CrFe5Cu2 (I4/mmm) by r²SCAN (remark: doubtful) => density of states within about 0.2 eV of the Fermi energy 0.690 states/eV per atom, spin polarization near the Fermi level -61.69 %, elastic stiffness coefficient c11 100.0 GPa, elastic stiffness coefficient c12 106.2 GPa, elastic stiffness coefficient c13 102.8 GPa, elastic stiffness coefficient c33 226.5 GPa
Ir3RhSr2 (No. 166) by r²SCAN => computed electronic band gap 0.00 eV
BiSbTeSe2 (R3m) by r2SCAN, corrected for spin-orbit coupling => computed min. direct gap 0.21 eV; vs lab value: BiSbTeSe2 (alloy, R-3m): band gap 0.26 eV (5 K, onset of infrared transmittance)
half-Heusler BiCuMg (No. 216) by r²SCAN => vibrational contribution to the free energy at 50 K 24 meV per atom, vibrational contribution to the free energy at 100 K 19 meV per atom, vibrational contribution to the free energy at 200 K -5 meV per atom, vibrational contribution to the free energy at 298 K -40 meV per atom, vibrational contribution to the free energy at 600 K -191 meV per atom, vibrational contribution to the free energy at 1000 K -451 meV per atom